Simulation summary

Formula & Symmetry & System & Method & Remark & Result & lab value \\
\hline
orthorhombic Cu$_2$Ga$_3$Y$_3$ & Cmcm, No. 63 & - & r²SCAN & - & bare conduction-electron plasma energy E$_p$ 3.13 eV; lowest principal unscreened plasma frequency 2.40 eV; lowest volume plasmon energy E$_p$ 13.71 eV; plasmonic quality factor −ε$_1$/ε$_2$ at 633 nm 0.26; solar-weighted absorptance of an optically thick sample 44 %; T$_{vis}$ of a 10 nm film 37 % & - \\
GeSb$_2$Te$_4$(0001)/BaTiF$_6$(11$\bar{2}$0) stack & - & - & r²SCAN+rVV10 & - & ideal work of separation 0.193 J/m^2; shortest nearest-neighbor distance across the interface 3.13 Å; interface dipole (ID) -0.157 eV & - \\
rhombohedral Sb$_3$ScTe$_6$ & R$\bar{3}$m, No. 166 & C dopant on a Te site & r²SCAN+rVV10, against HSE06's band edges & - & deepest defect energy level (above the VBM or below the CBM, whichever is closer) 0.27 eV; defect-related photoluminescence (PL) peak energy 0.57 eV; classical carrier capture barrier ΔE$_b$ 0.61 eV & - \\
monoclinic AlCuSeTe & Cc, No. 9 & valence-band holes & r²SCAN+SOC & - & thermopower at 300 K for a doping level of 1e+18 cm⁻³ 432 μV K⁻¹; thermopower at 300 K for a doping level of 1e+19 cm⁻³ 247 μV K⁻¹; thermopower at 300 K for a doping level of 1e+20 cm⁻³ 119 μV K⁻¹; thermopower at 300 K for a doping level of 1e+21 cm⁻³ 62 μV K⁻¹ & - \\
HfV6Rh & P4/nmm & - & r²SCAN & - & largest atomic magnetic moment 1.03 μ_B; magnetisation μ$_{0M}$ 0.00 T; magnitude of the spin polarisation P at the Fermi energy 0.00 %; E(lowest non-FM order) − E(FM) -16 meV per magnetic atom & - \\
tetragonal AgIn$_3$Sb$_2$Te$_2$ & P$\bar{4}$m2, No. 115 & valence-band holes & r²SCAN+SOC & The undoped crystal's own electrons and holes change the coefficient by 10 μV/K or more up to 10¹⁹ per cm³ at 300 K, up to 10¹⁹ at 600 K and up to 10²⁰ at 900 K, and the second set's often at heavier doping and lower temperature too. Those values, of which some even have their sign reversed, hang on the gap, and on giving electrons and holes the same relaxation time. r2SCAN usually makes a gap too narrow. HSE06 gives these bands a gap of 0.27 eV & thermopower at 600 K for a doping level of 1e+18 cm⁻³ -52 μV K⁻¹; thermopower at 600 K for a doping level of 1e+19 cm⁻³ 129 μV K⁻¹; thermopower at 600 K for a doping level of 1e+20 cm⁻³ 153 μV K⁻¹; thermopower at 600 K for a doping level of 1e+21 cm⁻³ 54 μV K⁻¹ & - \\
orthorhombic Br$_2$IORb$_5$ & Immm, No. 71 & - & r²SCAN+rVV10 & - & theoretical E$_g$^dir 1.19 eV; theoretical band gap including spin-orbit coupling 1.19 eV & - \\
trigonal silver(I) phosphate & P$\bar{3}$m1, No. 164 & +0.5% uniaxial strain parallel to [11$\bar{2}$0] & r²SCAN+D4 & - & average volume per atom 13.6 Å³ per atom & unstrained Ag3PO4 (P-43n): volume = 13.68 Å³/atom (diffraction) \\
YScNi2Al4 & Amm2 & - & r²SCAN & - & CIELAB lightness L* 78; CIELAB a* -1; b* coordinate in CIELAB colour space 3; C*$_{ab}$ 3 & - \\
ZrIr & Pnma & - & r²SCAN & - & bulk modulus B$_0$ 187 GPa & - \\
cubic AsBaIr & P2$_1$3, No. 198 & - & r²SCAN & - & ρ 8.94 g cm⁻³; decomposition energy ΔE$_d$ (compound minus competing phases) -37 meV atom⁻¹; cohesion energy 4.93 eV/atom; density of states at the Fermi level 0.26 per eV per atom & - \\
tetragonal Fe$_2$MoTa$_3$ & P4/mmm, No. 123 & - & r²SCAN & - & net magnetic moment μ 0.00 Bohr magnetons per atom & - \\
rhombohedral Se$_8$TaZr$_3$ & R$\bar{3}$m, No. 166 & - & the RPA on a reaction (on r²SCAN's orbitals, with some energies from r²SCAN+rVV10) & from its rivals & V$_{avg}$ (RPA, vs. Li, lower cutoff 0.05 V) 1.18 V & - \\
TiS & P63/mmc & -1.6% biaxial strain in the (10-10) plane & PBEsol & - & theoretical band-gap energy 0.00 eV & - \\
Ga$_3$Na$_3$O$_{12}$Te$_2$ garnet & - & - & r²SCAN & - & elastic stiffness constant C$_{11}$ 209 GPa; elastic stiffness constant C$_{12}$ 67.4 GPa; elastic stiffness constant C$_{44}$ 59.2 GPa & - \\
orthorhombic BeHg$_3$S$_2$Se$_2$ & Fmm2, No. 42 & -1% isotropic strain within the (001) plane & SevenNet-0+D3(BJ) (machine-learned potential) & without LO-TO splitting & top zone-centre optical mode 496 cm⁻¹ & - \\
orthorhombic Ca$_3$CdO$_4$ & Pmmm, No. 47 & - & evGW0@r²SCAN & - & theoretical minimum direct energy gap 4.627 eV; median of the energy distribution of optical transitions 10.53 eV & - \\
orthorhombic ordered CdTe$_{0.75}$S$_{0.25}$ & Pmm2, No. 25 & S-on-Te antisite defect, Wyckoff position 2g (0, 0.26, 0.77), chemical potential limit giving the lowest defect formation energy & r²SCAN+rVV10 with HSE06 band edges & - & energy of defect formation with the Fermi level at the gap centre 0.12 eV & - \\
tetragonal Au$_5$GeIn & P4/mmm, No. 123 & - & r²SCAN & - & reflectance at a wavelength of 450 nm 62 %; reflectance at a wavelength of 550 nm 69 %; reflectance at a wavelength of 633 nm 74 %; reflectance at a wavelength of 650 nm 75 % & - \\
monoclinic lithium dititanate & C2/m, No. 12 & - & r²SCAN & - & hole effective mass at 7° from [101] 1.1 m_0; hole effective mass along the b axis 7.6 m_0; hole mass 28° off the c-axis 8.2 m_0 & - \\
tetragonal CoMn & P4/nmm, No. 129 & - & r²SCAN & - & average volume per atom 12.3 Å³ per atom & - \\
tetragonal Ga$_2$Se$_2$Te & I4$_1$md, No. 109 & valence-band holes & HSE06+SOC & - & thermopower at 600 K for a doping level of 1e+18 cm⁻³ 557 μV K⁻¹; thermopower at 600 K for a doping level of 1e+19 cm⁻³ 363 μV K⁻¹; thermopower at 600 K for a doping level of 1e+20 cm⁻³ 196 μV K⁻¹; thermopower at 600 K for a doping level of 1e+21 cm⁻³ 98 μV K⁻¹ & - \\
a-ZrAlHfYON (17.5 at.% Zr, 11.5 at.% Al, 4.1 at.% Hf, 4.1 at.% Y, 55.3 at.% O and 7.5 at.% N) & - & - & r²SCAN+rVV10 & a learned potential made the glass; this method failed its lab check; its conductivities tend to be low & κ$_{AF}$ at 100 K 0.459 W m-1 K-1; κ$_{AF}$ at 150 K 0.659 W m-1 K-1; κ$_{AF}$ at 200 K 0.807 W m-1 K-1; κ$_{AF}$ at 250 K 0.915 W m-1 K-1; κ$_{AF}$ at 400 K 1.09 W m-1 K-1; κ$_{AF}$ at 500 K 1.14 W m-1 K-1 & - \\
monoclinic AsO$_5$Te & C2/c, No. 15 & - & r²SCAN & - & reflectance at a wavelength of 450 nm 13 %; reflectance at a wavelength of 550 nm 8 %; reflectance at a wavelength of 633 nm 9 %; reflectance at a wavelength of 650 nm 12 % & - \\
BaLuCuTe2Se & Cmcm & - & r²SCAN+rVV10 & - & average volume of barium atoms by Bader partitioning 27.1 Å³; average volume of lutetium atoms by Bader partitioning 15.1 Å³; average volume of copper atoms by Bader partitioning 15.2 Å³; average volume of tellurium atoms by Bader partitioning 40.0 Å³; average volume of selenium atoms by Bader partitioning 30.3 Å³ & - \\
sphalerite-type cadmium(II) selenide & - & - & CHGNet 0.3.0 (machine-learned potential) & - & average volume per atom 29.9 Å³ per atom & CdSe (P63mc): volume = 28.05 Å³/atom (diffraction) \\
trigonal Br$_6$InMnV & P312, No. 149 & - & LDA & - & density of states within about 0.2 eV of the Fermi energy 0.551 states/eV per atom; spin polarization near the Fermi level 99.66 %; maximum spin magnetic moment on a single atom 4.253 μ_B & - \\
ErAs(100)/CaCN$_2$(01$\bar{1}$2) stack & - & - & r²SCAN+rVV10 & - & shortest nearest-neighbor distance across the interface 2.35 Å; interface dipole (ID) 1.38 eV & - \\
monoclinic Ba$_5$Mg & C2/m, No. 12 & - & HSE06 & - & density of states within about 0.2 eV of the Fermi energy 1.306 states/eV per atom; modulus of rigidity (Hill average) 6.54 GPa; Young's modulus (Voigt–Reuss–Hill average) 15.75 GPa; VRH Poisson's ratio 0.205; speed of sound (longitudinal, polycrystalline) 2.300 km/s; transverse acoustic velocity v$_T$ in polycrystalline form 1.401 km/s & - \\
tetragonal Fe$_2$I$_2$O$_4$Sr$_3$ & I4/mmm, No. 139 & - & HSEsol & - & average volume per atom 19.3 Å³ per atom & - \\
TlNO3-III & Pnma & - & r²SCAN & - & E above hull 0.0 meV atom⁻¹; cohesion energy 3.67 eV/atom; ρ 5.87 g cm⁻³; heat of formation with spin-orbit effects included -0.554 eV/atom & density = 5.8 g/cm³ (298 K), formation enthalpy = -242.6 kJ/mol (298.15 K) \\
tetragonal BHfInTi$_2$ & P4/mmm, No. 123 & - & r²SCAN & - & electric field gradient V$_{zz}$ at Hf -54.8 ×10²¹ V/m²; Hf quadrupolar asymmetry parameter η$_Q$ 0.01; absolute value of the nuclear quadrupole coupling constant of hafnium 4467 MHz; highest ν$_{NQR}$(Hf) 957 MHz; electric field gradient V$_{zz}$ at Ti -12.7 ×10²¹ V/m²; Ti quadrupolar asymmetry parameter η$_Q$ 0.03 & - \\